According to r2SCAN+rVV10 with HSE06 band edges, Y vacancy in YAuS2 [R-3m] (remark: further charges may be stable) has a zero-phonon line energy E_ZPL for capture of an electron by the defect with charge -2 of 1.52 eV, a relaxation energy E_rel (electron capture, initial charge -2) of 0.50 eV, an average phonon energy for electron capture in charge state -2 of 25 meV, a lower bound to the Huang-Rhys S factor for electron capture at a centre in charge state -2 of 20.1, a classical barrier for nonradiative electron capture in the -2 charge state of 0.51 eV and a vertical emission energy for radiative electron capture by the -2 state of 1.02 eV.
According to r2SCAN and r2SCAN+rVV10, ReO3F [P2/c] has an optical dielectric constant of 3.37, an ionic part of the relative permittivity of 3.42, a real part of the refractive index of 1.84, an optical anisotropy Δn of 0.177, a reflectivity below the band gap of 0.087 and an electronic dipole polarizability of 7.12 Å³ per formula unit.
At the r2SCAN meta-GGA level, SiC [P4₂/mnm] shows a total energy with respect to the P63mc structure of 84.09 meV/atom.
At the r2SCAN meta-GGA level, YSi [P2₁/m] shows a ⟨V_Bader⟩(Y) of 16.8 Å3 and a ⟨V_Bader⟩(Si) of 26.6 Å3.
According to r2SCAN+rVV10, C₁₅H₁₃N₃O₃ [P-1] has an E above hull of 333 meV/atom, a cohesive energy (E_coh) of 5.03 eV per atom and a calculated density of 1.43 g/cm³.
According to r2SCAN+SOC, Pb₂CdBr₆ [P-3] has a spin-orbit-induced spin splitting in the valence band of 0.00 meV, a valence-band spin-splitting strength αv of 0.00 eV Å, a conduction band spin-splitting energy of 0.00 meV and a linear spin-splitting coefficient of the conduction band of 0.00 eV Å.
According to r2SCAN+rVV10, Cu₂SiTe₄ [I-42m] has an optical reflectivity R at 450 nm of 20 %, an optical reflectivity R at 550 nm of 18 %, an optical reflectivity R at 633 nm of 13 % and an optical reflectivity R at 650 nm of 13 %.
According to r2SCAN meta-GGA, Na₃Cr₂PuS₆ [C2/m] has a Cr 3d orbital occupancy per atom of 4.6, a chromium 3d band centre (filled states only, valence band top at zero) of -3.03 eV, a Pu 6d orbital occupancy per atom of 2.2, a Pu 5f orbital occupancy per atom of 5.3, a plutonium 5f band centre (filled states only, valence band top at zero) of -0.80 eV and a S 3p orbital occupancy per atom of 4.8.
According to r2SCAN+rVV10, GeNTe [Cm] has a Ge 4s orbital occupancy per atom of 1.8, a germanium 4s band centre (filled states only, valence band top at zero) of -7.10 eV, a Ge 4p orbital occupancy per atom of 2.1, a germanium 4p band centre (filled states only, valence band top at zero) of -2.55 eV, a N 2p orbital occupancy per atom of 3.0 and a nitrogen 2p band centre (filled states only, valence band top at zero) of -7.24 eV.
According to HSE06+SOC, free carriers (electrons) in Ba₄Mg(CN₂)₄F₂ [P2₁/c] has a S (600 K, doping 1e+18 cm⁻³) of -683 uV/K, a S (600 K, doping 1e+19 cm⁻³) of -485 uV/K, a S (600 K, doping 1e+20 cm⁻³) of -289 uV/K and a S (600 K, doping 1e+21 cm⁻³) of -111 uV/K.
According to r2SCAN meta-GGA, Sc2Mn4Ni3C3 [C2/c] has a calculated electronic band gap of 0.00 eV.
According to r2SCAN meta-GGA, tetragonal PbTeO₃ has a stabilisation energy of the self-trapped hole relative to the delocalised hole of 0.41 eV and a hole polaron level above the VBM of 1.42 eV.
At the r2SCAN+SOC level, Sc₆Co₅Ni [Cmmm] shows a magneto-crystalline anisotropy energy E_MCA of 0.00 meV per magnetic atom and a spin-only saturation magnetization μ₀M_s of 0.11 T.
According to r2SCAN meta-GGA, Ga₁₄AlSn [P4/mmm] has a nearest-neighbour Ga–Ga distance of 2.81 Å, a nearest-neighbour Ga–Al distance of 2.88 Å and a nearest-neighbour Ga–Sn distance of 2.88 Å.
At the r2SCAN+rVV10 level, Cs₂US₄ [I4/mmm] shows a formation energy per atom of -1.53 eV per atom.
According to r2SCAN meta-GGA, MoCr [Pm-3m] has a Mo 4d orbital occupancy per atom of 5.2, an EF-referenced center of mass of the occupied Mo 4d partial DOS of -2.98 eV, a Cr 3d orbital occupancy per atom of 5.1 and an EF-referenced center of mass of the occupied Cr 3d partial DOS of -2.32 eV.
At the r2SCAN+rVV10 with HSE06 band edges level, a film of rutile IrO₂(100) on rhombohedral Ga₂O₃(10-11) (remark: this method failed a lab check: a barrier's change between two metals on one substrate) shows an n-type Schottky barrier height of 1.88 eV and a p-type Schottky barrier height of 2.76 eV.
At the r2SCAN meta-GGA level, Hf2GaAl5 [Pbam] shows a real dielectric function ε1(633 nm) of -2.9 and an imaginary part of the dielectric function at 633 nm of 12.
Experimentally, YNiSi3 (Cmmm) has a Debye temperature of 466 K (orthorhombic Cmmm, single crystal, calorimetric, thermal relaxation calorimetry). At the r2SCANh level, YNiSi3 [Cmmm] shows a Debye temp. of 590 K.
According to HSE06 hybrid DFT, CsTaI6 [C2/m] has a calculated smallest valence-to-conduction band gap at the same k-point of 1.934 eV.
At the r2SCAN meta-GGA level, BaGa2As2O7 [R32] shows an E above hull of 0.0 meV/atom, a cohesive energy (E_coh) of 4.80 eV per atom and a calculated density of 4.31 g/cm³.
According to r2SCAN meta-GGA, Tl₄AgNp₃O₁₂ [Im-3m] has an absolute local spin moment on Np including SOC of 0.57 μB.
According to r2SCAN meta-GGA, CrFe5Al2 [I4/mmm] (remark: doubtful: it relaxed to a cell whose proportions differ from the given one's by over 8%) has an electronic density of states near the Fermi level (within about 0.2 eV) of 0.555 states/eV per atom, a spin polarization P close to the Fermi level of -0.30 %, a G_VRH of 64.64 GPa, a polycrystalline Young's modulus (Hill) of 169.9 GPa, a C11 of 321.2 GPa and a C12 of 34.60 GPa.
At the r2SCAN with HSE06 band edges level, substitutional palladium on the aluminum site (Pd_Al) in wurtzite AlN shows a ZPL for capture of a valence-band hole (initial charge state -1) of 2.80 eV, a dFC (hole capture, initial charge state -1) of 0.51 eV, a ⟨ħω⟩ (h⁺ capture, initial q = -1) of 77 meV, a lower limit on the Huang–Rhys factor for hole capture by a center of charge -1 of 6.6, a crossing-point barrier for nonradiative multiphonon hole capture by the center in charge state -1 of 2.60 eV and an emission maximum assuming radiative hole capture by a center of charge -1 of 2.30 eV.
According to GW (G0W0 from r2SCAN), Ti3GeO8 [C222] has a calculated electronic band gap of 4.19 eV.
According to HSE06, on the structure from r2SCAN+U, of the electrons alone, at long wavelengths, cubic perovskite SrMnO₃ has an optical anisotropy Δn of 0.000 and a real part of the refractive index of 2.697.
According to r2SCAN meta-GGA, La2MgAu4Sn [P-3m1] has an abs(CQ) for Mg of 14.7 MHz, a highest nuclear quadrupole resonance frequency of magnesium of 4.40 MHz, a Vzz at the Sn nucleus of -9.22 ×10²¹ V/m² and an asymmetry parameter of the electric field gradient at Sn of 0.00.
According to r2SCAN meta-GGA, BaSrSiO₄ [P2₁2₁2₁] has an energy offset between the first and second valence bands of 0.00 eV.
According to r2SCAN meta-GGA, MnNi₂Pt [I-4m2] has a Vzz at the Mn nucleus of -1.19 ×10²¹ V/m², an asymmetry parameter of the electric field gradient at Mn of 0.00, an abs(CQ) for Mn of 9.52 MHz and a highest nuclear quadrupole resonance frequency of manganese of 2.86 MHz.
According to r2SCAN+SOC, Au₈In₂SnPbSb₄ [Cmmm] (+3% shear deformation between [100] and [010]) has an electronic density of states near the Fermi level (within about 0.4 eV) of 0.411 states/eV per atom.
At the r2SCAN+rVV10 level, monolayer BiOBr on VS2 shows an ideal work of separation (unrelaxed) of 0.252 J/m², an equilibrium interlayer distance deq of 3.241 Å and a contact work function of 5.671 eV.
According to r2SCAN meta-GGA, La₂InSi₂ [P4/mbm] has a modulus of rigidity of 36.5 GPa, a modulus of elasticity of 91.5 GPa, a Poisson's ratio of 0.25, a calculated density of 5.82 g/cm³, a bulk modulus B of 59.2 GPa and a Ranganathan–Ostoja-Starzewski anisotropy index of 1.6.